First-principles data

crystal; space group; case; lab value; functional; remark; result
LaY2BiTa2O12; P2/c; -; -; DFT-r2SCAN; -; enthalpy of formation -3.1 eV per atom
Mg6B2N; P-6m2, hexagonal; spin-orbit: if heavy; -; r2SCAN with the coupling to phonons; -; electronic heat capacity coefficient calculated with r2SCAN, after any correction for spin-orbit interaction 9.32 mJ/(mol K²)
Yb2Te4SO14; P-1, triclinic; -; -; DFT-r2SCAN; -; "distance between the nearest sulfur and oxygen atoms 1.47 Å; distance between the nearest tellurium and oxygen atoms 1.84 Å; distance between the nearest ytterbium and oxygen atoms 2.12 Å"
Zn2SiS4; I-42m; -; -; DFT-r2SCAN; -; "conduction-band density-of-states effective mass 0.40 m_e; effective density of states for electrons at room temperature 6.3e+18 cm^-3; energy offset of the second conduction band from the first 0.25 eV; effective hole mass 0.96 m_e; hole DOS effective mass 1.4 m_e; effective density of states in the valence band at room temperature 4.3e+19 cm^-3"
Mg2C3; C2/m; (001) surface, ending in Mg over C, from the bulk band edges; -; DFT-HSE06; -; surface EA 1.0 eV
Sc4RhPd2Ag; R-3m; -; -; DFT-r2SCAN; -; "Ag-site Vzz -0.76 ×10²¹ V/m²; asymmetry parameter η of the Ag EFG tensor 0.00"
Ba2PtGa(11-20); R3m, rhombohedral; 4.5 Å thick; -; HISS; -; mean density of states in a window of roughly ±0.2 eV centred on EF 0.572 states/eV per atom
GeRuSe; Pmn21; -; -; HSE06+SOC; -; "600 K conductivity-to-relaxation-time ratio (undoped) 0.00020 ×10¹⁸ per Ω m s; 900 K conductivity-to-relaxation-time ratio (undoped) 0.016 ×10¹⁸ per Ω m s"
glassy Fe59Co21Hf20; -; -; -; DFT-r2SCAN; a learned potential made the glass; "harmonic specific heat at 500 K 0.298 kJ/(kg K); harmonic specific heat at 600 K 0.301 kJ/(kg K)"
CuAlTeS; Cc, monoclinic; -; -; DFT-r2SCAN; signs depend on the cell's orientation; "piezoelectric charge coefficient d31 -0.1 pC/N; piezoelectric charge coefficient d32 0.2 pC/N; piezoelectric charge coefficient d33 0.1 pC/N; piezoelectric charge coefficient d35 0.1 pC/N"
AgBiCu2F8; I422; -; -; DFT-r2SCAN; -; "shear modulus G 20.3 GPa; Young's modulus E 56.1 GPa; Poisson's ratio 0.38; mass density 6.14 g/cm3; bulk modulus under hydrostatic loading 75.7 GPa; A^U 0.65"
Pt7Cu; Fm-3m, cubic; -; volume 14.77 Å³/atom (diffraction); GFN1-xTB (tight binding); -; cell volume per atom 17 Å³ per atom
Au2AgZn4; R-3m, rhombohedral; -; -; DFT-r2SCAN; -; "mass density 10.93 g/cm3; mean nearest-neighbor separation 2.591 Å; lattice parameter a 4.383 Å; cell parameter along the c axis 20.91 Å; average distance from the Ag site to its 14 nearest neighbors 2.879 Å"
K2Na(NH2)3; P4_2/m, tetragonal; mobile holes (h⁺); -; r2SCAN+SOC; The holes are so heavy that they may hop rather than move in bands, which the calculation assumes; "(S²σ/τ)_max at room temperature 3.1 ×10¹⁰ W/(m K² s); (S²σ/τ)_max at T = 600 K 4.0 ×10¹⁰ W/(m K² s); (S²σ/τ)_max at T = 900 K 4.2 ×10¹⁰ W/(m K² s)"
glassy Fe66Zr18B16; -; -; -; DFT-r2SCAN; a learned potential made the glass; "harmonic specific heat at 500 K 0.432 kJ/(kg K); harmonic specific heat at 600 K 0.439 kJ/(kg K)"
Cs2ReCl6; Fm-3m, cubic; temp. 300 K; -; r2SCAN+rVV10; -; "median mean free path (MFP) of heat-conducting phonons 15 nm; κ-weighted median phonon speed 1.4 km s⁻¹; median relaxation time τ of the heat carriers 9.1 ps"
TiNbGe; Pmm2; -; -; DFT-PBEsol; -; K0 164 GPa
K6VBr8; Fm-3m, cubic; -; -; r2SCAN+U+rVV10; -; "number of electrons in occupied 3p states per K atom 6.0; mean energy of the filled potassium 3p states measured from the valence band edge -13.21 eV; number of electrons in occupied 3d states per V atom 3.6; mean energy of the filled vanadium 3d states measured from the valence band edge -0.61 eV; number of electrons in occupied 4p states per Br atom 5.7; mean energy of the filled bromine 4p states measured from the valence band edge -2.42 eV"
Na4Sn4(C2O4)3F6; P-1; -; -; r2SCAN shifted to the HSE06 gap; -; "photon energy at which the direct absorption coefficient reaches 1 μm⁻¹ 3.50 eV; calculated optical absorption onset relative to Eg 0.15 eV; linear absorption coefficient (direct transitions, 589 nm) 0.00 per μm; η_max of an ideal 0.5 μm thick solar cell (direct transitions only) 1.3 %"
Ba2PdH6; Cmce, orthorhombic; -; -; DFT-r2SCAN; -; cell volume per atom 14 Å³ per atom
Sr3V0.5Mn1.5O7; I4/mmm, tetragonal; randomly mixed alloy; -; DFT-HSE06; -; calculated band gap Eg 1.8 eV
RbPbAs; P6_3mc, hexagonal; -; -; r2SCAN+rVV10; -; "ratio of bulk to shear moduli (K/G) 1.75; longitudinal sound velocity vL 2.77 km s⁻¹; transverse speed of sound 1.58 km s⁻¹; average sound velocity 1.75 km s⁻¹; Debye temperature 160 K; minimum lattice thermal conductivity κ_min 0.31 W/m-K"
Ca2Pd3CuSn4; P-4m2; -; -; DFT-r2SCAN; -; "interband contribution to ε2 at 0.5 eV 81; interband contribution to ε2 at 0.75 eV 37; interband contribution to ε2 at 1 eV 24; interband contribution to ε2 at 1.25 eV 22; interband contribution to ε2 at 1.5 eV 20; interband contribution to ε2 at 2 eV 8.1"
NaSmMgCl6; P-31c, trigonal; -; -; DFT-HSE06; 4f levels left out; calculated band gap Eg 6.2 eV